Calculated properties

DFT-r2SCAN gives Zr3Cu4Si2 [P-62m] (remark: without LO-TO splitting) a top optical phonon of 378 cm-1. DFT-PBEsol predicts that Ni2GeSe4 [#227] (remark: without LO-TO splitting) has a top optical phonon of 249 cm-1. DFT-r2SCAN predicts that delta-AuSn [#194] (+1% uniaxial strain parallel to [0001]) (remark: without LO-TO splitting) has a top optical phonon of 149 cm-1. PET-OMat-S (machine-learned potential) gives Cd2Ge2AsP3 [#5] (+1% uniaxial strain parallel to [100]) (remark: without LO-TO splitting) a top optical phonon of 349 cm-1. r2SCAN+U gives Li4Al3Cr3Sb2O16 [Cm] (remark: without LO-TO splitting) a top optical phonon of 826 cm-1. DFT-HSE06 gives FeCo2Zn [Fm-3m] (remark: without LO-TO splitting) a top optical phonon of 250 cm-1. DFT-r2SCAN gives Ti4CoBi2 [#140] (remark: without LO-TO splitting) a top optical phonon of 346 cm-1. DFT-r2SCAN gives La3BeAlS7 [#173] (remark: without LO-TO splitting) a top optical phonon of 528 cm-1. r2SCAN+rVV10 gives InAl2As3 [#9] (remark: without LO-TO splitting) a top optical phonon of 363 cm-1. r2SCAN+U+rVV10 gives C3H3LiMnO6 [#198] (remark: without LO-TO splitting) a top optical phonon of 2924 cm-1. DFT-r2SCAN predicts that Lu15YO24 [#5] (remark: without LO-TO splitting) has a top optical phonon of 614 cm-1. r2SCAN+rVV10 predicts that CsHg2Br5 [#11] (remark: without LO-TO splitting) has a top optical phonon of 247 cm-1. PBEsol+D3(BJ) predicts that MgHg3S2Te2 [#38] (remark: without LO-TO splitting) has a top optical phonon of 333 cm-1. DFT-PBEsol predicts that Ba3As2P4N8O6 [P-1] (+1.2% uniaxial strain along [001]) (remark: without LO-TO splitting) has a top optical phonon of 1154 cm-1. r2SCAN+U gives NaVO2 [#12] (remark: without LO-TO splitting) a top optical phonon of 570 cm-1. Experiment gives SnMoO4 (P213) a highest zone-centre phonon of 911 cm⁻¹ (nanostructure, Raman). r2SCAN+U predicts that SnMoO4 [#109] (remark: without LO-TO splitting) has a top optical phonon of 751 cm-1.